DFT results

Zn3Al3Si2TaO14 (P321)
functional: WC
remark: doubtful: it includes the strain energy of another functional's geometry
heat of formation: -2.41 eV/atom

ZrNbMn2 (P4/mmm)
functional: r²SCAN + SOC
Nb orbital moment for magnetization along the c axis: -0.025 μ_B
Nb orbital moment for magnetization along the a axis: -0.026 μ_B

orthorhombic Al1 Au2 Pd3 (No. 65)
functional: DFT (r2SCAN)
heat of formation: -0.47 eV/atom

monoclinic Co1 Ta5 (No. 12)
functional: DFT (r2SCAN)
shear modulus G: 77.2 GPa
Young's modulus: 205 GPa
Poisson ratio: 0.33
ρ_calc: 15.8 g cm⁻³
bulk modulus under hydrostatic loading: 202 GPa
AU: 0.15

monoclinic Cl1 P3 Pt3 S3 (No. 9)
functional: DFT (r2SCAN)
heat of formation: -0.68 eV/atom

monoclinic Na2 Te6 Ti2 U1 (No. 12)
functional: r²SCAN+rVV10
U 6d projected DOS at the Fermi level (states/eV per U atom): 0.11
U 5f projected DOS at the Fermi level (states/eV per U atom): 0.55
Ti 3d projected DOS at the Fermi level (states/eV per Ti atom): 1.10
Te 5s projected DOS at the Fermi level (states/eV per Te atom): 0.003
Te 5p projected DOS at the Fermi level (states/eV per Te atom): 0.072

tetragonal Cu1 Ir1 La2 (No. 123)
functional: DFT (r2SCAN)
real part of the dielectric constant at a wavelength of 633 nm: 7.7
dielectric loss factor ε″ at 633 nm wavelength: 20

beta-gallium(II) sulfide (No. 194), at 2 GPa
functional: r²SCAN+D3(BJ)
average volume per atom: 20.3 Å³/atom
observed: GaS (P63/mmc) at ambient pressure: volume = 21.57 Å³/atom (diffraction)

TaV2Rh (P42/mmc)
functional: DFT (r2SCAN)
L*: 86
color coordinate a*: -2
CIELAB b*: 6
C*ab: 6

orthorhombic Ca1 P2 Sr2 (No. 72), native phosphorus interstitial
functional: r²SCAN+rVV10 with HSE06 band edges
remark: further charges may be stable
ε(+/-) − Ev: 0.65 eV
Ec − ε(+/-): 1.31 eV

monoclinic Ge2 Li4 N6 Sr3 (No. 12)
functional: DFT (r2SCAN)
bulk elastic modulus: 92 GPa

monoclinic B3 Ir2 (No. 12)
functional: DFT (r2SCAN)
imaginary part of the interband dielectric function at 0.5 eV: 39
imaginary part of the interband dielectric function at 0.75 eV: 22
imaginary part of the interband dielectric function at 1 eV: 17
imaginary part of the interband dielectric function at 1.25 eV: 16
imaginary part of the interband dielectric function at 1.5 eV: 18
imaginary part of the interband dielectric function at 2 eV: 16